Simulation summary

Calculations on MnCo3Ge2 (manganese cobalt germanide) (space group P-3m1, trigonal) with r²SCAN yield a net magnetic moment μ of 1.01 μ_B/atom. With r²SCAN, we obtain for CrNi6Pt2 intermetallic (space group C2/m, monoclinic) a Cr-site V_zz of 0.93 ×10²¹ V/m², an electric field gradient asymmetry η at the chromium nucleus of 0.03, a modulus of the chromium nuclear quadrupole coupling e²Qq/h of 3.36 MHz and a frequency of the uppermost Cr NQR line of 1.68 MHz. Calculations on Ba3Pt2Zn2As4 (space group C2/m) with r²SCAN yield a G-modulus of 25 GPa and a Young's modulus E of 63 GPa. Calculations on Ti3Pt5 on AlGaAs2 (001) with r²SCAN with HSE06 band edges (remark: this method failed its lab check) yield a barrier height Φ_Bn of 0.55 eV and a barrier height Φ_Bp of 1.19 eV. Calculations on paramontroseite VO2 (space group Pnma) with HSE06 yield a net magnetic moment μ of 0.33 μ_B/atom. With r²SCAN, we obtain for NiPd3Ge2 (nickel palladium germanide) (space group Ibam, orthorhombic) a 450 nm reflectance of 50 %, a 550 nm reflectance of 52 %, a 633 nm reflectance of 57 % and a 650 nm reflectance of 59 %. With r²SCAN, we obtain for Hf4AgN2 (hafnium silver nitride) (space group Cmcm, orthorhombic) a ⟨ε_2^inter⟩ (800–2500 nm) of 29. With r²SCAN+rVV10, we obtain for P-3m1 MgI2(0001) on Pmn21 Cu3AsS4(010) a W_sep of 0.240 J m-2, a shortest interatomic distance across the interface of 3.64 Å and an interfacial dipole of -0.166 eV. With HSE06, we obtain for Pb3Zn4Te7 (lead zinc telluride) (space group Cm, monoclinic) a calculated bandgap of 1.36 eV. Experiment gives CaMn7O12 (rhombohedral quadruple perovskite, R-3) a bulk modulus of 190 GPa (single crystal, 300 K, high-pressure single-crystal XRD). With r²SCAN, we obtain for cubic quadruple perovskite CaMn7O12 a bulk modulus K of 212 GPa. Calculations on Fe3AlB4 (space group Pmmm) with PET-OMat-S (machine-learned potential) yield an E_f of -0.28 eV per atom. With r²SCAN, we obtain for YNi2Si (space group Pnma) an intraband plasma frequency of 2.37 eV, a square root of the mean-square Fermi velocity of 2.59 ×10⁵ m/s, a ρ_0λ product of 25.2 ×10⁻¹⁶ Ω m², a lowest plasma frequency ω_p of 1.68 eV, a maximum plasma energy ħω_p of 3.13 eV and a resistivity × MFP along the best axis of 14.9 ×10⁻¹⁶ Ω m². Calculations on a vacancy on the Ge sublattice neighboring As incorporated on the Ge sublattice in rutile GeO2 with r²SCAN (remark: the host may rearrange around As_Ge–v_Ge(0); As_Ge–v_Ge can rearrange into a lower defect; the host may rearrange around v_Ge(-1); v_Ge can rearrange into a lower defect) yield an association energy for As_Ge (q = +1) + V_Ge (q = -1) → (As_Ge-V_Ge) (q = 0) (energy cost of separating the pair) of 0.97 eV. Calculations on electrons in Ag3Sc(PO4)2 (space group C2/m, monoclinic) with r²SCAN with spin–orbit coupling yield a Seebeck coefficient S at T = 600 K and doping concentration 1e+18 cm⁻³ of -525 μV K⁻¹, a Seebeck coefficient S at T = 600 K and doping concentration 1e+19 cm⁻³ of -329 μV K⁻¹, a Seebeck coefficient S at T = 600 K and doping concentration 1e+20 cm⁻³ of -149 μV K⁻¹ and a Seebeck coefficient S at T = 600 K and doping concentration 1e+21 cm⁻³ of -40 μV K⁻¹. Calculations on SnN7H16Se3 (space group P-1, triclinic) with r²SCAN+rVV10 yield a 1s orbital population per H atom (occupied states) of 0.5, a mean energy of the filled hydrogen 1s states measured from the valence band edge of -7.47 eV, a 4p orbital population per Se atom (occupied states) of 4.7 and a mean energy of the filled selenium 4p states measured from the valence band edge of -1.23 eV. With r²SCAN, we obtain for Mg2Pt5Sn intermetallic (space group Pbam, orthorhombic) a Mg-site V_zz of -0.54 ×10²¹ V/m², an electric field gradient asymmetry η at the magnesium nucleus of 0.99, a modulus of the magnesium nuclear quadrupole coupling e²Qq/h of 2.60 MHz, a frequency of the uppermost Mg NQR line of 0.689 MHz, a Sn-site V_zz of 8.28 ×10²¹ V/m² and an electric field gradient asymmetry η at the tin nucleus of 0.33.